stannite-type Cu$_{2}$HgGeS$_{4}$ (under biaxial strain of +1% in the (100) plane) was studied in hybrid DFT (HSE06), where its c lattice constant equals 10.71 angstrom, its crystal density equals 5.395 g/cm³, its average nearest-neighbor distance equals 2.308 angstrom, its shortest Hg–X distance (X in the first shell) equals 2.564 angstrom, its largest Hg–ligand distance in the first coordination shell equals 2.564 angstrom and its lattice strain perpendicular to the (100) planes equals -1.208 %. In experiments on unstrained Cu2HgGeS4 (I-42m), a = 5.48, c = 10.532 Å (powder X-ray diffraction). In experiments on unstrained Cu2HgGeS4 (low-temperature tetragonal, I-42m), the density is 5.5339 g/cm³ (calculated from X-ray cell). TaMo$_{8}$ (I4/mmm) (under biaxial strain of +1% in the (100) plane) was studied in DFT (r2SCAN), where its c lattice constant equals 3.203 angstrom, its crystal density equals 10.85 g/cm³, its average nearest-neighbor distance equals 2.733 angstrom, its shortest Ta–X distance (X in the first shell) equals 2.783 angstrom, its largest Ta–ligand distance in the first coordination shell equals 2.783 angstrom and its lattice strain perpendicular to the (100) planes equals -0.665 %. HgSiSbH (P3m1) was studied in r²SCAN+rVV10 (remark: doubtful: two programs disagree under rev-vdW-DF2), where its c lattice constant equals 7.693 angstrom. Zn$_{Pd}$ (site 4 of 4) in Pd$_{9}$GaSn$_{2}$ (P4/mmm) (2.78% Zn substitution) was studied in DFT (r2SCAN), where its c lattice constant equals 11.90 angstrom, its average bond length at the dopant site (12 nearest neighbors) equals 2.760 angstrom and its change in average atomic volume equals 0.155 %. Within DFT (r2SCAN), CuAu-ordered Ga$_{0.5}$Al$_{0.5}$As (under biaxial strain of -1.5% in the (100) plane) is found to have a c lattice constant of 5.579 angstrom, a crystal density of 4.583 g/cm³, an average nearest-neighbor distance of 2.431 angstrom, a shortest As–X distance (X in the first shell) of 2.428 angstrom, a largest As–ligand distance in the first coordination shell of 2.451 angstrom and a lattice strain perpendicular to the (100) planes of 0.898 %. Within hybrid DFT (HSE06), Tl$_{2}$BiOF$_{5}$ (I4mm) (remark: doubtful: two programs disagree under PBEsol) is found to have a c lattice constant of 9.950 angstrom. Pb3NiN2O (P4/mmm) was studied in DFT (r2SCAN) (remark: doubtful), where its c lattice constant equals 8.884 angstrom. indium monobismuthide (InBi) (P$\bar{6}$m2) (+2% strain applied along the [0001] axis) was studied in DFT (r2SCAN) (remark: doubtful: the k-mesh, or the interpolation on it, may be too coarse), where its c lattice constant equals 6.061 angstrom. α-germanium monotelluride (R3m) was studied in DFT (r2SCAN) (remark: doubtful: the k-mesh, or the interpolation on it, may be too coarse), where its c lattice constant equals 11.20 angstrom. Experiment gives it a = 4.17, c = 10.71 Å (rhombohedral). Cs$_{2}$SbOF$_{5}$ (I4mm) was studied in DFT (r2SCAN) (remark: doubtful: two programs disagree under PBEsol), where its c lattice constant equals 9.799 angstrom.